Calculated properties

trigonal AlBaSiH (No. 156); r²SCAN; highest vibration at Γ, without the longitudinal shift 1308 cm⁻¹; frequency of the strongest infrared line 870 cm⁻¹; share of the strongest infrared line in the strength of all 47 %; strength of the strongest infrared line 3504 km/mol per formula unit; strength per volume of all the infrared lines 88.25 km/mol per Å³
monoclinic InLi<sub>3</sub>Cl<sub>6</sub>; r2SCAN+rVV10; highest vibration at Γ, without the longitudinal shift 343 cm⁻¹; strongest Raman line between 120 and 400 cm⁻¹ 276 cm⁻¹; scattering efficiency of the strongest Raman line between 120 and 400 cm⁻¹ 151.7 10⁻⁹ per cm and steradian; scattering efficiency of all the Raman lines between 120 and 400 cm⁻¹, longitudinal ones aside 313.1 10⁻⁹ per cm and steradian; share of the strongest Raman line between 120 and 400 cm⁻¹ in the area of all above 50 cm⁻¹, longitudinal ones aside 47 %
behierite (TaBO<sub>4</sub>); r²SCAN; highest vibration at Γ, without the longitudinal shift 1004 cm⁻¹; strongest Raman line between 700 and 1400 cm⁻¹ 982 cm⁻¹; scattering efficiency of the strongest Raman line between 700 and 1400 cm⁻¹ 228.9 10⁻⁹ per cm and steradian; scattering efficiency of all the Raman lines between 700 and 1400 cm⁻¹, longitudinal ones aside 353.2 10⁻⁹ per cm and steradian; share of the strongest Raman line between 700 and 1400 cm⁻¹ in the spectrum's area 34 %
ThGeO4 (I41/a); r2SCAN+rVV10; highest vibration at Γ, without the longitudinal shift 779 cm⁻¹; strongest Raman line between 120 and 400 cm⁻¹ 330 cm⁻¹; scattering efficiency of the strongest Raman line between 120 and 400 cm⁻¹ 96.0 10⁻⁹ per cm and steradian; scattering efficiency of all the Raman lines between 120 and 400 cm⁻¹, longitudinal ones aside 190.9 10⁻⁹ per cm and steradian; share of the strongest Raman line between 120 and 400 cm⁻¹ in the spectrum's area 21 %
rhombohedral Rb<sub>4</sub>PbBr<sub>6</sub> (rubidium lead bromide) (No. 167); r2SCAN+rVV10; highest vibration at Γ, without the longitudinal shift 134 cm⁻¹; strongest Raman line between 120 and 400 cm⁻¹ 134 cm⁻¹; scattering efficiency of the strongest Raman line between 120 and 400 cm⁻¹ 98.3 10⁻⁹ per cm and steradian; scattering efficiency of all the Raman lines between 120 and 400 cm⁻¹, longitudinal ones aside 100.5 10⁻⁹ per cm and steradian; share of the strongest Raman line between 120 and 400 cm⁻¹ in the spectrum's area 25 %
tetragonal ScCuSi (scandium copper silicide) (No. 129); r²SCAN; highest vibration at Γ, without the longitudinal shift 350 cm⁻¹; lowest optical vibration 151 cm⁻¹; root-mean-square frequency of the vibrations 230 cm⁻¹
tetragonal Ba<sub>3</sub>TiO<sub>5</sub> (barium titanium oxide) (No. 140); r2SCAN+rVV10; highest vibration at Γ, without the longitudinal shift 775 cm⁻¹
tetragonal AgReO<sub>4</sub> (silver rhenium oxide) (No. 88); r2SCAN+rVV10; highest vibration at Γ, without the longitudinal shift 955 cm⁻¹; strongest Raman line between 700 and 1400 cm⁻¹ 949 cm⁻¹; scattering efficiency of the strongest Raman line between 700 and 1400 cm⁻¹ 3202.6 10⁻⁹ per cm and steradian; scattering efficiency of all the Raman lines between 700 and 1400 cm⁻¹, longitudinal ones aside 3526.1 10⁻⁹ per cm and steradian; share of the strongest Raman line between 700 and 1400 cm⁻¹ in the spectrum's area 56 % [observed: highest zone-centre phonon = 943 cm⁻¹ (powder, Raman)]